Calculated properties

Calculations on RuScSi in P-62m with DFT-r2SCAN yield a vibrational contribution to the entropy at 50 K of 3.0 J/(mol K), a vibrational contribution to the entropy at 100 K of 16.2 J/(mol K), a vibrational contribution to the entropy at 200 K of 47.4 J/(mol K), a vibrational contribution to the entropy at 298 K of 72.0 J/(mol K), a vibrational contribution to the entropy at 600 K of 120.6 J/(mol K) and a vibrational contribution to the entropy at 1000 K of 158.1 J/(mol K).
With PBEsol+DMFT, we obtain for orthorhombic ruthenium diboride (RuB2) (biaxially strained by -0.5% in the (100) plane) a γel of 1.539 mJ/(mol K²). Experiment gives RuB2 (Pmmn) a Sommerfeld coefficient of 1.65 mJ/(mol K²) (from 0.085 to 3 K, from the heat capacity, on a polycrystal).
Calculations on MnF4 in P21/c with r2SCAN+U+rVV10 yield a CV,m at 50 K of 16.5 J/(mol K), a CV,m at 100 K of 42.0 J/(mol K), a CV,m at 200 K of 77.5 J/(mol K), a CV,m at 298 K of 96.0 J/(mol K), a CV,m at 600 K of 115.5 J/(mol K) and a CV,m at 1000 K of 121.0 J/(mol K).
With r2SCAN, harmonic, at constant volume, we obtain for FeIr in Pm-3m a lattice specific heat at 298 K in the harmonic approximation (r2SCAN) of 46.6 J/(mol K).
With DFT-r2SCAN, we obtain for Mo3V3W2 in Immm an energy above hull (E_hull) of 18 meV per atom, a cohesive energy per atom of 5.96 eV per atom, a density of states at the Fermi energy of 0.47 per eV per atom, a bare linear specific-heat coefficient γb of 8.80 mJ/(mol K²), a density ρ of 11.37 g/cm^3 and a formation enthalpy with spin-orbit coupling of -0.097 eV per atom.
With DFT-r2SCAN, we obtain for AlGa2Sc in P4/mmm an energy above hull (E_hull) of 2 meV per atom, a cohesive energy per atom of 3.83 eV per atom, a density of states at the Fermi energy of 0.37 per eV per atom, a bare linear specific-heat coefficient γb of 3.48 mJ/(mol K²) and a density ρ of 5.23 g/cm^3.
With DFT-r2SCAN, we obtain for Co2Hf2Y in I4/mmm an energy above hull (E_hull) of 192 meV per atom, a cohesive energy per atom of 5.40 eV per atom, a density of states at the Fermi energy of 0.58 per eV per atom, a bare linear specific-heat coefficient γb of 6.80 mJ/(mol K²), a density ρ of 9.84 g/cm^3 and a formation enthalpy with spin-orbit coupling of -0.146 eV per atom.
Calculations on Sc6As2PS3 in C2/m with DFT-r2SCAN yield an energy above hull (E_hull) of 9 meV per atom, a cohesive energy per atom of 5.42 eV per atom, a density of states at the Fermi energy of 0.37 per eV per atom, a bare linear specific-heat coefficient γb of 10.3 mJ/(mol K²) and a density ρ of 4.01 g/cm^3.
With r2SCAN, harmonic, at constant volume, we obtain for Mg9Na7Sr8 in P-3m1 a lattice specific heat at 298 K in the harmonic approximation (r2SCAN) of 581 J/(mol K).
With PBEsol+SOC, we obtain for C15 LaPt2 in Fd-3m an electron-phonon interaction constant λel-ph of 0.23, a partial λ of the lowest three phonon branches relative to λ_tot of 24 %, a Tc of 0.00 K, a Tc (anisotropic) of 0.00 K, a phonon-enhanced Sommerfeld coefficient of 3.1 mJ/(K² mol of formula units) and a Fermi-level density of states g(EF) summed over spin of 0.36 per eV per atom. In the lab, it shows a superconducting temperature of 0.46 K and a Sommerfeld coefficient of 1.17 mJ/(mol K²) (low-temperature heat capacity).
With DFT-PBEsol, we obtain for chalcopyrite magnesium germanium diphosphide (MgGeP2) an average linear CTE at 300 K of 3.021 ×10⁻⁶ K⁻¹, a thermodynamic Grüneisen parameter γth at 300 K of 0.372, a constant-pressure heat capacity (Cp) at 300 K of 87.32 J/(mol K) and an entropy at 298.15 K of 105.44 J/(mol K).
Calculations on Ge4Li4Sm3 in Immm with DFT-r2SCAN yield an energy above hull (E_hull) of 0.0 meV per atom, a density of states at the Fermi energy of 0.23 per eV per atom, a bare linear specific-heat coefficient γb of 5.9 mJ/(mol K²) and a density ρ of 5.93 g/cm^3.
Calculations on Ca6RhAu5 in Immm with DFT-r2SCAN yield an energy above hull (E_hull) of 45 meV per atom, a cohesive energy per atom of 3.66 eV per atom, a density of states at the Fermi energy of 0.58 per eV per atom, a bare linear specific-heat coefficient γb of 16.3 mJ/(mol K²), a density ρ of 8.06 g/cm^3 and a formation enthalpy with spin-orbit coupling of -0.735 eV per atom.
With DFT-r2SCAN, we obtain for MnZr4Se8 in C2/m an energy above hull (E_hull) of 0.0 meV per atom, a cohesive energy per atom of 5.05 eV per atom, a density of states at the Fermi energy of 0.33 per eV per atom, a bare linear specific-heat coefficient γb of 10.1 mJ/(mol K²) and a density ρ of 5.58 g/cm^3.
With DFT-r2SCAN, we obtain for MgPt5Sn in P4/mmm an energy above hull (E_hull) of 46 meV per atom, a cohesive energy per atom of 5.29 eV per atom, a density of states at the Fermi energy of 0.59 per eV per atom, a bare linear specific-heat coefficient γb of 9.66 mJ/(mol K²), a density ρ of 15.61 g/cm^3 and a formation enthalpy with spin-orbit coupling of -0.483 eV per atom.
Calculations on Cu9Al4 with Pd on 11 of 36 Cu sites with DFT-r2SCAN (remark: it fails the test of stability) yield an excess volume relative to the pure elements of -3.74 %, a formation enthalpy of -0.416 eV/atom and an energy above the convex hull of competing phases of 0.057 eV/atom.